r2SCAN+rVV10 predicts that NaAlPo₂ (I4/mcm, #140) has an energy above the convex hull of 0.0 meV per atom, a cohesive energy per atom of 3.02 eV per atom, a mass per unit volume of 6.28 g cm⁻³ and a formation enthalpy with spin-orbit coupling of -0.480 eV per atom.

DFT-r2SCAN predicts that Ti₄N₃S (P6₃/mmc, #194) has an imaginary dielectric function ε2 (interband only) at 3 eV of 4.9 and an imaginary dielectric function ε2 (interband only) at 5 eV of 8.3.

SCAN gives intermetallic MnGa (P2₁3, #198) a density of electronic states g(E) within roughly 0.2 eV on either side of the Fermi level of 0.676 states/eV per atom, a spin polarisation in the vicinity of the Fermi level of -75.02 % and a maximum spin magnetic moment on a single atom of 3.323 μ_B.

r2SCAN+rVV10 gives cubic perovskite cesium lead iodide a splitting of the top two valence bands of 0.99 eV.

DFT-r2SCAN predicts that the palladium selenide Pd₈Se (I4/mmm, #139) has a density of states at the Fermi level of 1.32 per eV per atom.

DFT-r2SCAN predicts that intermetallic Nb₃Fe₈Ir (R3m, #160) has a Fe–Fe nearest-neighbor distance of 2.40 Å, a dNN(Nb–Fe) of 2.76 Å and a dNN(Fe–Ir) of 2.80 Å.

DFT-HSE06 gives Ir_V in zircon-type lutetium orthovanadate (1 out of 6) a calculated energy of the lowest unoccupied state relative to the highest occupied state of 2.045 eV.

r2SCAN+D3(BJ) gives SbI₃Cl₈ (P1̄, #2) a longest I–X distance (X = first-shell neighbor) of 2.912 Å.

r2SCAN with HSE06 band edges gives La_Ca in calcium magnesium germanide CaMgGe (Pnma, #62) (growth conditions giving the lowest defect formation energy) (remark: further charges may be stable) a formation energy with the Fermi level at midgap of 0.20 eV.

Experiment gives unstrained TiO2 (Pbca) a volume of 10.72 Å³/atom (diffraction). DFT-r2SCAN gives brookite (titanium dioxide) (under uniaxial strain of -0.75% in the [100] direction) a cell volume per atom of 10.7 Å3/atom.

HSE06 + SOC gives holes in gallium aluminum antimonide GaAlSb₂ (I4̄2d, #122) a thermoelectric power at 600 K and a carrier density of 1e+18 cm⁻³ of 507 uV/K, a thermoelectric power at 600 K and a carrier density of 1e+19 cm⁻³ of 312 uV/K, a thermoelectric power at 600 K and a carrier density of 1e+20 cm⁻³ of 141 uV/K and a thermoelectric power at 600 K and a carrier density of 1e+21 cm⁻³ of 52 uV/K.

DFT-r2SCAN gives K₂TbIO₆ (Fm3̄m, #225) a formation energy of -1.89 eV per atom.

DFT-r2SCAN gives intermetallic SrAuIn₅ (P4/mmm, #123) a B0 of 49 GPa.

DFT-r2SCAN predicts that the europium magnesium tantalum oxide Eu₃MgTa₂O₉ (P3̄m1, #164) has a dNN(Ta–O) of 1.92 Å, a dNN(Mg–O) of 2.03 Å and a dNN(Eu–O) of 2.80 Å.

r2SCAN+rVV10 with HSE06 band edges gives Ga on Sn's site in 4H-SnS2 (P63mc) (in the growth that favours it most) a formation energy (charge +1, Fermi level at VBM) of 1.08 eV, a formation energy (charge 0, Fermi level at VBM) of 1.47 eV and a formation energy (charge -1, Fermi level at VBM) of 2.23 eV.

DFT-r2SCAN gives the (0001) facet of yttrium nickel phosphide YNiP (P6₃/mmc, #194) (terminated by half a layer of Y, with NiP beneath) an Y surface-atom displacement along the outward normal, referenced to the slab center of -0.34 Å.